{"formula": "Mn₂TaHf", "sg": "Cmmm, No. 65", "xc": "PBEsol+DMFT", "calculated band gap E_g [eV]": 0.00}
{"formula": "AgZnPS4", "sg": "Pna21", "xc": "DFT-HSE06", "calculated band gap E_g [eV]": 3.40, "measured": "band gap = 2.76 eV (powder, optical gap)"}